As measured, InP (F-43m) has a surface ionisation energy of 5.7 eV (sum of gap and electron affinity).
Q: What does PBE give for the (11-20) surface of wurtzite InP (space group P63mc) (4.2 Å film)?
A: The surface ionization potential (IP) is 5.58 eV.

Task: estimate the HSE06@PBE result for a nanosheet of SiP (in-plane ε$_{xx}$ = ε$_{yy}$ = +1%).
Answer: ionization potential (IP) 6.16 eV

Task: estimate the PBEsol result for a (110) slab of half-Heusler BiCoZr (4.4 Å thick layer).
Answer: surface ionization potential (IP) 3.96 eV

Q: What does r²SCAN+rVV10 give for a nanosheet of ordered GaTe$_{0.5}$Se$_{0.5}$ (remark: doubtful)?
A: The ionization potential (IP) is 5.71 eV.

Q: What does rev-vdW-DF2 give for a nanosheet of SnZrS$_{4}$?
A: The ionization potential (IP) is 6.70 eV.

Task: estimate the HSE06 result for a nanosheet of B$_{2}$PN (uniaxial Δa/a$_{0}$ = +0.8%, with a the shortest lattice vector).
Answer: ionization potential (IP) 5.66 eV

Task: estimate the LDA result for a (001) slab of NbYO$_{4}$ (space group P2/c, #13) (10.5 Å thick layer).
Answer: surface ionization potential (IP) 7.36 eV

Task: estimate the PBEsol result for a (100) slab of CoLiPO$_{4}$ (space group I$\bar{4}$, #82) (7.1 Å thick layer).
Answer: surface ionization potential (IP) 5.66 eV

Task: estimate the HSE06 result for a (110) slab of ordered Mg$_{0.75}$Zn$_{0.25}$O (space group P4/mmm, #123) (10.7 Å thick layer).
Answer: surface ionization potential (IP) 5.99 eV

Q: What does HSE06@PBE give for a nanosheet of beta-InSe (1 ML)?
A: The surface ionization potential (IP) is 6.45 eV.

Q: What does r²SCAN give for a (10$\bar{1}$0) slab of Sc$_{2}$O$_{2}$S (space group P6$_{3}$/mmc, #194)?
A: The surface ionization potential (IP) is 5.99 eV.

Q: What does PBEsol give for a (100) slab of LaSbTe (space group P4/nmm, #129) (4.4 Å thick layer)?
A: The surface ionization potential (IP) is 4.92 eV.

Task: estimate the WC result for a nanosheet of BiSbSeTe$_{2}$.
Answer: ionization potential (IP) 5.25 eV

Measurements on BaS (cubic, Fm-3m) find a surface ionisation energy of 4.9 eV (298 K, photoelectric threshold).
Task: estimate the PBE+D3(BJ) result for a (110) slab of rock salt BaS (9.1 Å thick layer).
Answer: surface ionization potential (IP) 3.92 eV

Task: estimate the PBEsol result for the Cd2AsBr (11-20) surface (space group #156) (thickness t = 4.4 Å).
Answer: surface ionization potential (IP) 5.59 eV

Task: estimate the r²SCAN+rVV10 result for a nanosheet of 3R-MoSSe (thickness of 2 layers) (remark: doubtful).
Answer: surface ionization potential (IP) 6.04 eV

Task: estimate the PBE result for a (10$\bar{1}$0) slab of ordered Ge$_{0.75}$Si$_{0.25}$ (space group P6$_{3}$mc, #186) (10.3 Å layer with hydrogen surface passivation).
Answer: surface ionization potential (IP) 4.43 eV

Task: estimate the r²SCAN+rVV10 result for a (010) slab of GdFeO3-type PaNaO$_{3}$.
Answer: surface ionization potential (IP) 5.05 eV

Task: estimate the PBE+D3(BJ) result for a nanosheet of HfSSe (space group R3m, #160) (thickness of 3 layers) (remark: doubtful).
Answer: surface ionization potential (IP) 6.35 eV

In experiments on the (110) surface of GaSb (F-43m), the surface ionisation energy is 4.76 eV (single crystal, (110) face, photoelectric threshold).
Task: estimate the revPBE result for a (110) slab of zinc blende GaSb (13.2 Å thick layer).
Answer: surface ionization potential (IP) 4.40 eV

Task: estimate the vdW-DF-C09 result for a (100) slab of Cs$_{2}$S$_{3}$ (space group Cmc2$_{1}$, #36) (15.7 Å thick layer).
Answer: surface ionization potential (IP) 3.82 eV

Task: estimate the PBEsol result for the (010) surface of SiGe (space group Cm) (5.9 Å film, hydrogen-capped).
Answer: surface ionization potential (IP) 4.69 eV

Task: estimate the HSE06@PBE result for the (11-20) surface of MgCdS2 (space group P3m1) (4.0 Å film).
Answer: surface ionization potential (IP) 7.14 eV

Experimentally, BaTe (cubic, Fm-3m) has a surface ionisation energy of 4.8 eV (298 K, photoelectric threshold).
Task: estimate the HSE06@PBE result for a (110) slab of rock salt BaTe (space group Fm$\bar{3}$m, #225) (12.5 Å thick layer).
Answer: surface ionization potential (IP) 4.33 eV

Task: estimate the r²SCAN result for a (11$\bar{2}$0) slab of ordered In$_{0.5}$Ga$_{0.5}$As (space group P3m1, #156) (4.1 Å thick layer).
Answer: surface ionization potential (IP) 5.65 eV

Q: What does r²SCAN give for a (100) slab of ordered PbS$_{0.8}$Se$_{0.2}$ (space group Immm, #71) (8.6 Å thick layer)?
A: The surface ionization potential (IP) is 4.85 eV.

Experimentally, SiO2 (amorphous) has a surface ionisation energy of 9.4 eV.
Task: estimate the r²SCAN result for a (110) slab of orthorhombic tridymite (SiO$_{2}$) (space group C222$_{1}$, #20) (4.4 Å thick layer).
Answer: surface ionization potential (IP) 8.75 eV

Task: estimate the LDA result for a nanosheet of PbI$_{2}$ (180°-twisted bilayer with I directly above non-interfacial I).
Answer: ionization potential (IP) 6.26 eV

Task: estimate the HSE06@PBE result for a sheet of Mo2S3Te.
Answer: ionization potential (IP) 5.63 eV

In the lab, MgO (Fm-3m) shows a surface ionisation energy of 6.7 eV (MIES).
Task: estimate the PBEsol result for a (11$\bar{2}$0) slab of h-MgO (10.5 Å thick layer).
Answer: surface ionization potential (IP) 5.29 eV

Experiment gives GeSe (orthorhombic (GeS-type, Pnma)) a surface ionisation energy of 5.47 eV (photoemission).
Task: estimate the LDA result for a nanosheet of orthorhombic GeSe (thickness of 3 layers).
Answer: surface ionization potential (IP) 4.74 eV

Q: What does PBE give for a (100) slab of Al$_{3}$PAs$_{2}$ (space group I$\bar{4}$m2, #119) (10.0 Å thick layer)?
A: The surface ionization potential (IP) is 5.40 eV.